Computed values

crystal & space group & case & method & atomic volume [Å³/atom] & measured \\
\hline
LuBiO3 & R-3 & at 4 GPa & optB88-vdW & 14.9 & - \\
PdTe2 & P-3m1 & - & r2SCAN+rVV10 & 24.5 & volume 23.90 Å³/atom (113 K, diffraction) \\
TiIn3 & I4/mmm & - & PBEsol & 20.5 & - \\
YNi2CuGa4 intermetallic & R-3m & - & r2SCAN & 15.3 & - \\
CaNiPuS3 & Cmcm & - & r2SCAN & 20.4 & - \\
Ba6Sr4V6O25 (barium strontium vanadium oxide) & P1 & - & r2SCAN & 17.1 & - \\
Y2AuZnSi2 & P-6m2 & - & r2SCAN & 20.3 & - \\
Cs2PdO2 & Cmc21 & - & r2SCAN & 20.8 & - \\
Pt3Hg2Se2 & I213 & - & r2SCAN & 20.8 & - \\
GdInAl2 intermetallic & P4/mmm & - & PET-OMat-S (machine-learned potential) & 21.7 & - \\
LaAu2CdGa2 intermetallic & P-3m1 & uniaxial strain ε = +1.5% along [0001] & r2SCAN & 21.3 & - \\
BaZnO2 & Cmcm & - & r2SCAN & 15.5 & BaZnO2 (P3121): volume 17.00 Å³/atom (diffraction) \\
MgNb2C (magnesium niobium carbide) & R-3m & - & r2SCAN & 16.0 & - \\
RbSr6InNb16O32 & Pm & - & r2SCAN & 13.9 & - \\
LiAg2In3O6 & C2/m & - & r2SCAN & 14.4 & - \\
Y2AlCo3 intermetallic & R-3m & - & PBEsol & 15.3 & - \\
V6MoRh & Cmmm & - & r2SCAN & 13.5 & - \\
SrMn2Ge (strontium manganese germanide) & Cmcm & - & r2SCAN & 23.0 & - \\
Pd4Ag2ZnGa intermetallic & P4/mmm & - & optB86b-vdW & 15.1 & - \\
Rb2TlNbCl6 & I4/m & - & r2SCAN+rVV10 & 30.8 & - \\
VCrB2 (vanadium chromium boride) & Amm2 & at p = 2.5 GPa & r2SCAN+rVV10 & 8.5 & - \\
Ba2SeH2 & I4/mmm & - & r2SCAN & 24.3 & - \\
Nb12MoW3 intermetallic & I4/mmm & (001) biaxial strain, ε = -1% & MACE-MPA-0 (machine-learned potential) & 17.4 & - \\
K2MnAuS4 (potassium manganese gold sulfide) & Fddd & - & r2SCAN+rVV10 & 24.8 & - \\
Zr2N2Te & Immm & (001) biaxial strain, ε = +1% & r2SCAN & 19.9 & - \\
ZnAg2GeSe2Te2 & C2 & - & PBEsol & 26.8 & - \\
NaAgCl4 (sodium silver chloride) & P21/c & - & r2SCAN+rVV10 & 24.0 & - \\
PbSiAs2 & I-42d & - & PBEsol & 24.2 & - \\
CaZn(SO4)2 & C2/m & - & r2SCAN & 12.3 & - \\
TiNbAlC (titanium niobium aluminum carbide) & P-3m1 & - & PBEsol & 14.0 & - \\
AlTa3N6 (aluminum tantalum nitride) & Pna21 & - & r2SCAN & 11.6 & - \\
Ba2NbMoO6 (barium niobium molybdenum oxide) & R-3m & - & HSE06 & 13.7 & - \\